pyrite FeS$_2$ by r²SCAN -> static dielectric constant ε$_0$ 18.5; vs experiment: static permittivity 26.31 (infrared reflectivity oscillator fit)
hexagonal GaN, under uniaxial strain of +0.5% in the [11$\bar{2}$0] direction by PBEsol -> static dielectric constant ε$_0$ 10.5; vs experiment: unstrained GaN (P63mc): static permittivity 8.9 (300 K)
ilmenite-type ZnSiO$_3$ by r²SCAN -> static dielectric constant ε$_0$ 12.5
hexagonal CaTb$_4$Si$_3$O$_{13}$ (P6$_3$, hexagonal) by r²SCAN -> static dielectric constant ε$_0$ 14.5
monoclinic SrC$_2$N$_2$S$_2$ (C2/c, monoclinic) by PBEsol -> static dielectric constant ε$_0$ 6.9
trigonal YAlO$_3$ (P3m1, trigonal) by PBE+D3(BJ) -> static dielectric constant ε$_0$ 12.8; vs experiment: YAlO3 (orthorhombic, Pnma): static permittivity 16 (at 1 MHz)
rhombohedral KNi$_2$Se$_3$ (R$\bar{3}$m, rhombohedral) by r²SCAN -> static dielectric constant ε$_0$ 15.7
rhombohedral Pb$_2$MgMoO$_6$ (R3, rhombohedral) by r²SCAN -> static dielectric constant ε$_0$ 79.6
trigonal Al$_6$PN$_5$ (P31m, trigonal) by PBEsol -> static dielectric constant ε$_0$ 10.8
trigonal Li$_3$AlW$_2$O$_9$ (P3c1, trigonal) by r²SCAN -> static dielectric constant ε$_0$ 45.4
orthorhombic Au$_2$GeS$_3$ (Cmc2$_1$, orthorhombic) by r²SCAN -> static dielectric constant ε$_0$ 8.1
monoclinic BaBr$_2$O$_4$ (C2/m, monoclinic) by r²SCAN -> static dielectric constant ε$_0$ 7.6
rutile ZnF2 (P42/mnm), +0.8% uniaxial strain along [100] by PBEsol -> static dielectric constant ε$_0$ 7.8
tetragonal Sr$_2$MgMoO$_6$ by PBEsol -> static dielectric constant ε$_0$ 24.2
tetragonal CsKHCl (P4mm, tetragonal) by PBEsol -> static dielectric constant ε$_0$ 6.3
tetragonal BaLa$_2$SiN$_4$ (I$\bar{4}$2d, tetragonal) by r²SCAN -> static dielectric constant ε$_0$ 61.0
K2TiOF4 (P4mm) by r2SCAN+rVV10 -> static dielectric constant ε$_0$ 8.6
α-LiAlO$_2$ (R$\bar{3}$m, rhombohedral) by PBE -> static dielectric constant ε$_0$ 12.7
orthorhombic Bi$_2$O$_2$(TeO$_3$) (Aem2, orthorhombic) by r²SCAN -> static dielectric constant ε$_0$ 31.7; vs experiment: static permittivity 70 (single crystal, along b, 295 K, AC dielectric measurement)
RaCa2F6 (Immm) by HSE06 -> static dielectric constant ε$_0$ 10.1
tetragonal MgIn$_2$GeN$_4$ (I$\bar{4}$, tetragonal) by PBEsol (remark: doubtful) -> static dielectric constant ε$_0$ 11.7
tetragonal K$_2$SnI$_6$ (I4/m, tetragonal) by r2SCAN+rVV10 -> static dielectric constant ε$_0$ 9.4
orthorhombic K$_2$PdSb$_2$ (Cmcm, orthorhombic) by r2SCAN+rVV10 -> static dielectric constant ε$_0$ 14.3
cubic Cs$_2$YAgF$_6$ (Fm$\bar{3}$m, cubic), ε$_{biax}$ = +3% in the (110) plane by r²SCAN -> static dielectric constant ε$_0$ 11.9